zincite (ZnO) by r2SCANh -> calculated min. direct gap 2.139 eV; vs measured: band gap 3.3 eV (adamantine, 300 K)
NaNCO (R3m), (0001)-plane biaxial strain: +0.75% by PBE0@PBE -> calculated Eg 6.69 eV
GeSi3 (R3m), at 1 GPa by PET-OMAD-S (machine-learned potential) -> lowest zone-center optical phonon frequency (negative if imaginary) 82.19 cm^-1
quaternary Heusler GaNiCoMn by r2SCAN meta-GGA -> maximum magnetic moment on an individual atom 3.38 μB, magnetisation μ0M 1.25 T, magnitude of the spin polarization at the Fermi level 66 %, energy advantage of parallel spin alignment over the best alternative arrangement 134 meV per magnetic atom; vs measured: saturation moment per atom 1.117 μB (5 K, SQUID magnetometry)